First-principles data

According to revTPSS, cubic SiAs2 has a formation energy of -0.03 eV per atom. In experiments on SiAs2 (Pbam), the formation enthalpy is -11.1 kJ/mol (298 K, direct synthesis drop calorimetry).
According to r2SCAN+rVV10, PdYBaSe3 (space group Pnma, orthorhombic) has a formation energy of -1.78 eV per atom.
At the r2SCAN+U level, a statistically disordered mixed crystal of YAl0.625V0.375O3 (space group Pnma, orthorhombic) shows a formation energy of -3.55 eV per atom.
According to r²SCAN, Ti3TaRh2 (space group P4/mmm) has a formation energy of -0.58 eV per atom.
According to r²SCAN, WIn2BiO8 (space group Cmmm, orthorhombic) has a formation energy of -1.78 eV per atom.
At the r2SCAN+U level, a random alloy of Zn0.625Mg0.375V2O4 (space group I41/a) shows a formation energy of -2.48 eV per atom.
At the HSE level, HfZrSn (space group P4/nmm) shows a formation energy of -0.45 eV per atom.
At the r2SCAN+rVV10 level, Ac2PbI2 (space group R-3m, rhombohedral) shows a formation energy of -1.37 eV per atom.
At the r²SCAN level, MnY6Ge2S14 (space group P3, trigonal) shows a formation energy of -1.78 eV per atom.
According to r2SCAN+rVV10, ZnScY (space group Pnma, orthorhombic) has a formation energy of -0.28 eV per atom.
At the r²SCAN level, La2Sc4InGa5 (space group I4/mmm) shows a formation energy of -0.62 eV per atom.
At the r2SCAN+U level, AgCu3Co4O12 (space group Im-3) shows a formation energy of -0.81 eV per atom.
At the r2SCAN+rVV10 level, C15H15N3O2S (space group P-1) shows a formation energy of -0.10 eV per atom.
According to SevenNet-l3i5 (machine-learned potential), Mn2As7P (space group P1, triclinic) has a formation energy of -0.15 eV per atom.
According to SCAN, Cd2Ba2P2O (space group I4/mmm, tetragonal) (remark: doubtful: it includes the strain energy of another functional's geometry) has a formation energy of -1.05 eV per atom.
At the OFR2 level, NbN (space group Fm-3m, cubic) shows a formation energy of -1.14 eV per atom. Experimentally, NbN (phase not stated) has a formation enthalpy of -235.1 kJ/mol (298 K).
According to r²SCAN, Zn2Ni6Ge (space group P-62m, hexagonal) has a formation energy of -0.12 eV per atom.
At the GGA-PBEsol level, VTiB2 (space group P2_1/m, monoclinic) (4 + 4 superlattice) shows a formation energy of -0.88 eV per atom.
According to r²SCAN, Co4Fe3Mn (space group Im-3m, cubic) has a formation energy of -0.23 eV per atom.
At the r²SCAN level, Hf4AlC2S (space group P-6m2) shows a formation energy of -1.13 eV per atom.
According to r2SCAN+rVV10, ZrYTe4 (space group P2/m, monoclinic) has a formation energy of -1.14 eV per atom.
According to r²SCAN, Fe9Ti2Zr (space group R-3m, rhombohedral) has a formation energy of -0.14 eV per atom.
According to PET-OMAD-S (machine-learned potential), WTi8 (space group I4/mmm, tetragonal) has a formation energy of 0.08 eV per atom.
At the r2SCAN+rVV10 level, Sr2SiSe2S2 (space group P2_1/m, monoclinic) shows a formation energy of -1.70 eV per atom.
At the r2SCAN+U level, Mn3Ag4O8 (space group R32, rhombohedral) shows a formation energy of -1.22 eV per atom.
According to MACE-MPA-0 (machine-learned potential), Ti2GeN (space group P63/mmc) has a formation energy of -1.27 eV per atom.
At the r2SCAN+U level, Ba2ScMoO6 (space group I4/mmm) shows a formation energy of -3.12 eV per atom.
At the r²SCAN level, InTi3 (space group Pmmn, orthorhombic) shows a formation energy of -0.19 eV per atom.
At the LDA level, Ta2K3AsS11 (space group Cc, monoclinic) shows a formation energy of -0.89 eV per atom.
According to SevenNet-l3i5 (machine-learned potential), PtNb7 (space group R-3m, rhombohedral) has a formation energy of -0.13 eV per atom.
At the r²SCAN level, Bi2TeO6 (space group Cmce, orthorhombic) shows a formation energy of -1.25 eV per atom.
At the r2SCAN+rVV10 level, C12H11ClN2O (space group P2_1, monoclinic) shows a formation energy of -0.10 eV per atom.